formula  space group  case  method  remark  result  measured
chalcopyrite silver indium telluride  -  -  r2SCANh  -  theoretical electronic band gap 1.07 eV  band gap = 0.96 eV
AgBO2  I-42d  electrons  HSE06 + spin-orbit coupling  -  Seebeck coefficient (1e+18 cm⁻³ doping, 300 K) -401 uV/K; Seebeck coefficient (1e+19 cm⁻³ doping, 300 K) -210 uV/K; Seebeck coefficient (1e+20 cm⁻³ doping, 300 K) -66 uV/K  -
Nb2Ta3  C2/m  -  DFT (r2SCAN)  -  lowest ω_opt(Γ) (< 0 if imaginary) 71.99 cm^-1  -
orthorhombic dibarium silicide  #62  conduction-band electrons  r2SCAN + spin-orbit coupling  The undoped crystal's own electrons and holes change the coefficient by 10 μV/K or more up to 10¹⁸ per cm³ at 300 K, up to 10¹⁹ at 600 K and up to 10²⁰ at 900 K, and the second set's often at heavier doping and lower temperature too. Those values hang on the gap, and on giving electrons and holes the same relaxation time. r2SCAN usually makes a gap too narrow. HSE06 gives these bands a gap of 0.32 eV  Seebeck coefficient (1e+18 cm⁻³ doping, 300 K) -268 uV/K; Seebeck coefficient (1e+19 cm⁻³ doping, 300 K) -164 uV/K; Seebeck coefficient (1e+20 cm⁻³ doping, 300 K) -58 uV/K  -
tetragonal ordered Mg0.5Cd0.25Zn0.25S  #121  Ce_{Cd} defect  r2SCAN with HSE06 band edges  further charges may be stable  (1+/2+) CTL above the VBM 0.19 eV; (1+/2+) CTL below the CBM 3.27 eV; (0/1+) CTL above the VBM 3.33 eV; (0/1+) CTL below the CBM 0.13 eV  -
monoclinic Ni7Mg2  #12  -  r2SCAN + spin-orbit coupling  -  magnetocrystalline anisotropy coefficient 0.43 MJ/m³; magnetic anisotropy ΔE 0.042 meV per magnetic atom; μ₀H_a 3.4 T; magnetic hardness parameter 2.35; BH_max limit 19 kJ/m³; spin-only saturation magnetization μ₀M_s 0.31 T  -
tetragonal Mg3PN  #127  -  DFT (r2SCAN)  -  splitting of the top two valence bands 0.00 eV  -
Pm-3m BaZrO3(110) on a Fm-3m NiSi2(110) substrate  -  -  r2SCAN+rVV10  it rests on a soft mode; an idealized interface; this method failed its lab check  inverse interface capacitance with both electronic and lattice screening 1.2 m²/F; relaxed-ion interfacial contribution to the equivalent oxide thickness 0.4 angstrom  -
orthorhombic BiGa4As3  #38  -  r2SCAN+rVV10  -  percentage of solar radiation absorbed by an opaque slab 61 %; visible transmittance T_vis at a film thickness of 10 nm 32 %; width of the energy range where the principal components of Re ε differ in sign 0.00 eV; average interband ε₂ between 800 and 2500 nm 2.6  -
YZr4N4  I4/m  -  DFT (r2SCAN)  -  energy of the highest-frequency phonon mode 65 meV  -
double perovskite SmSr2SbO6  -  V_{O} defect, 4e Wyckoff site, (x, y, z) = (0.18, 0.03, 0.27)  r2SCAN with HSE06 band edges  further charges may be stable; 4f levels left out  (1+/2+) CTL above the VBM 2.80 eV; (1+/2+) CTL below the CBM 2.83 eV; (0/1+) CTL above the VBM 2.84 eV; (0/1+) CTL below the CBM 2.79 eV  -
beta-zinc diphosphide  -  -  DFT (r2SCAN)  -  E_g (r2SCAN, 300 K) 0.85 eV  band gap = 1.6 eV (a direct gap, at an unstated temperature, from exciton absorption spectra)
trigonal PtHf3S3Se5  #156  (0001) in-plane biaxial strain of -1%  HISS+SOC  -  theoretical electronic band gap 0.65 eV  -
monoclinic BaCu2Te2O6Cl2  #4  -  r2SCAN+U  -  energy above hull (E_hull) 0.0 meV per atom; crystallographic density D_x 4.97 g/cm³; energy of formation including the spin-orbit interaction -1.477 eV atom⁻¹  -
FeNi2Al4  I4/mmm  -  vdW-DF  -  density of states within about 0.2 eV of the Fermi energy 0.469 states/eV per atom; near-E_F spin polarization 9.90 %; largest local spin magnetic moment μ_spin 1.047 Bohr magnetons  -
monoclinic SmCOB  #8  -  DFT (r2SCAN)  -  electron density-of-states effective mass 0.75 m_0; conduction-band effective DOS at room temperature 1.6e+19 per cm³; energy difference between the first and second conduction bands 0.49 eV; hole eff. mass 3.2 m_0; DOS effective mass m*_DOS (holes) 3.4 m_0; valence band effective density of states N_v at room temperature 1.6e+20 per cm³  -